Calculated properties

Calculations on Sr$_{2}$AuO$_{4}$ (space group I4/mmm) (in the Sr$_{2}$CuO$_{4}$ lattice) with MS-PBEl yield a theoretical band gap of 0.00 eV.
Calculations on Na$_{5}$Al(PO$_{4}$)$_{2}$F$_{2}$ (space group P-3) with HSE yield a theoretical band gap of 6.68 eV.
With vdW-DF3-opt1, we obtain for Sc$_{2}$CI$_{2}$ (space group P-3m1) (-1.5% biaxial strain parallel to (0001)) a theoretical band gap of 0.00 eV.
Calculations on Ga$_{2}$AlAs$_{3}$ (space group I-4m2) (-1.2% biaxial strain parallel to (001)) with GW (G₀W₀@PBE) yield a theoretical band gap of 1.84 eV.
With r²SCAN, we obtain for SiCN$_{2}$ (space group Pmn2$_{1}$) a theoretical band gap of 1.99 eV.
Calculations on InAlSe2 (space group I-42d) with DSH yield a theoretical band gap of 2.16 eV.
Calculations on Be$_{2}$BO$_{3}$H (space group R-3c) (-1.5% biaxial strain parallel to (0001)) with HSE yield a theoretical band gap of 7.82 eV.
With HSE, we obtain for TiNbAl$_{4}$ (space group Pm) a theoretical band gap of 0.00 eV.
With HSE, we obtain for Eu$_{2}$SBr$_{2}$ (space group R-3m) a theoretical band gap of 1.76 eV.
Calculations on CaB$_{2}$C$_{2}$ (space group P4/mbm) with r²SCAN yield a theoretical band gap of 0.00 eV.
Calculations on Pd$_{6}$CuSb (space group P4/mmm) with r²SCAN yield a theoretical band gap of 0.00 eV.
With r2SCAN+rVV10, we obtain for Rb$_{6}$AuCl$_{4}$ (space group Cmcm) a theoretical band gap of 0.00 eV.
With rev-vdW-DF2, we obtain for SrHgSn (space group P63mc) (-2% uniaxial strain along [0001]) a theoretical band gap of 0.00 eV.
Calculations on Tb$_{2}$GeBr$_{2}$ (space group P-3m1) with r2SCAN+rVV10 (remark: 4f levels left out) yield a theoretical band gap of 0.22 eV.
Calculations on CrPb$_{2}$ (space group P6$_{2}$22) with r²SCAN yield a theoretical band gap of 0.00 eV.
With HSE, we obtain for Li2ZnSiTe4 (space group I-4) a theoretical band gap of 2.35 eV.
Calculations on BaSr$_{2}$Ti$_{3}$O$_{9}$ (space group P4/mmm) (+2% biaxial strain parallel to (100)) with GGA-PBEsol yield a theoretical band gap of 1.69 eV.
Calculations on Rb3PbMn2F9 (space group P-3m1) with HSE yield a theoretical band gap of 5.05 eV.
With HSE, we obtain for RbTlTcBr$_{6}$ (space group C2/c) a theoretical band gap of 2.46 eV.
Calculations on sodium phosphate monobasic (space group P2$_{1}$/c) with HSE yield a theoretical band gap of 7.27 eV.
With HSE, we obtain for Li$_{2}$ZnSi (space group P6$_{3}$/mmc) a theoretical band gap of 0.00 eV.
Calculations on YbOCl (space group R-3m) with HSE yield a theoretical band gap of 4.34 eV.
Calculations on CaCd$_{7}$Zn$_{8}$Te$_{12}$Se$_{4}$ (space group P1) (nonmagnetic calculation) with HSEsol yield a theoretical band gap of 1.78 eV.
Calculations on Fe2PtO (space group C2) with HSE yield a theoretical band gap of 0.00 eV.
With r2SCANh, we obtain for H$_{6}$VO$_{3}$F$_{3}$ (space group R3m) (P = 6 GPa) (remark: doubtful) a theoretical band gap of 2.72 eV.
Calculations on clinopyroxene SrMnGe$_{2}$O$_{6}$ with HSE yield a theoretical band gap of 2.95 eV. Experimentally, it has a band gap of 3.39 eV (powder, diffuse reflectance).
Calculations on PtCu$_{2}$Au (space group Cmmm) with r²SCAN yield a theoretical band gap of 0.00 eV.
Calculations on Y$_{6}$MgSe$_{8}$ (space group Fm-3m) with HSE yield a theoretical band gap of 0.00 eV.
Calculations on CaCl2-type calcium dibromide (space group Pnnm) with HSE yield a theoretical band gap of 5.83 eV.
Calculations on HfFePd$_{6}$ (space group P4/mmm) (-0.8% biaxial strain parallel to (001)) with HSE12s yield a theoretical band gap of 0.00 eV.
Calculations on CsRa$_{2}$Nb$_{3}$O$_{10}$ (space group P4/mmm) with r²SCAN yield a theoretical band gap of 1.96 eV.
With HSE, we obtain for Ag2TeS (space group Cmc21) a theoretical band gap of 0.00 eV.